First-principles data

Task: estimate the r2SCAN+rVV10 result for BiGe2Te4 in Cmcm.
Answer: unscreened Drude plasma frequency ħω_p 2.72 eV, lowest of the three principal unscreened plasma energies 2.17 eV, energy of the lowest plasmon mode 16.94 eV, −ε$_1$/ε$_2$ at 633 nm 0.19, solar energy absorption of an opaque layer 36 % and T$_{lum}$ (film thickness 10 nm) 13 %

Q: What does GGA-PBEsol give for NiAl$_2$Se$_4$ in C2/m, No. 12 (on the lattice of NiCo2Se4)?
A: The calculated electronic band gap is 0.0 eV.

Task: estimate the r²SCAN result for Ba$_2$In$_4$Sn$_3$Ge in P$\bar{4}$m2, No. 115.
Answer: mean interband ε″ (800–2500 nm) 21

Q: What does r²SCAN give for PdCoO$_2$ delafossite (+1% uniaxial strain along [0001])?
A: The unit cell dimension a is 2.818 Å, the unit-cell parameter c is 17.93 Å, the ρ is 7.974 g/cc, the avg. NN distance r$_{NN}$ is 1.925 Å, the minimum first-shell distance around Pd is 2.016 Å and the maximum first-shell Pd–neighbour separation r$_{max}$ is 2.016 Å.
In the lab, unstrained PdCoO2 (3R delafossite, R-3m) shows a = 2.83, c = 17.73 Å (300 K).

Task: estimate the r²SCAN result for Nb2RhSi2 in C2/m.
Answer: L* value 78, CIE a* 2, color parameter b* 1 and C* 2

Q: What does r²SCAN give for GdNi$_2$Zn$_3$ in P6/mmm, No. 191 (remark: the magnetic order is undecided)?
A: The net spin moment is 1.3 μB per atom.

Q: What does r²SCAN give for Ca2AuGa4Al3 in P-4m2?
A: The D(E$_F$) with spin-orbit interaction is 0.22 per eV per atom.

Q: What does r²SCAN give for YPt2Ga3 in C2/m?
A: The Y 4d partial density of states at the Fermi level per eV per Y atom is 0.64, the Pt 5d partial density of states at the Fermi level per eV per Pt atom is 0.26, the Ga 4s partial density of states at the Fermi level per eV per Ga atom is 0.045 and the Ga 4p partial density of states at the Fermi level per eV per Ga atom is 0.33.

Q: What does HSE06 give for Cs$_3$SO$_4$Cl in P$\bar{4}$3m, No. 215?
A: The ρ is 3.419 g/cc, the avg. NN distance r$_{NN}$ is 2.237 Å, the unit cell dimension a is 6.362 Å and the mean bond length between the Cl site and its 6 nearest neighbours is 3.181 Å.

Task: estimate the HSE03 result for Mg3Si2 in P4/mbm.
Answer: calculated electronic band gap 0.0 eV

Q: What does r2SCAN + SOC give for MnRhAl$_2$ in P4/mmm, No. 123?
A: The m$_L$(Al) with spins along the c direction is 0.003 μB and the μ$_{orb}$ of Al (spins ∥ a) is 0.001 μB.

Task: estimate the GGA-PBEsol result for KCuH$_2$ in C2/m, No. 12 (+3% uniaxial strain along [001]).
Answer: lowest ω$_{opt}$(Γ) (< 0 if imaginary) 64.15 1/cm, mean clamped-ion dielectric constant 4.572 and direction-averaged n(0) 2.138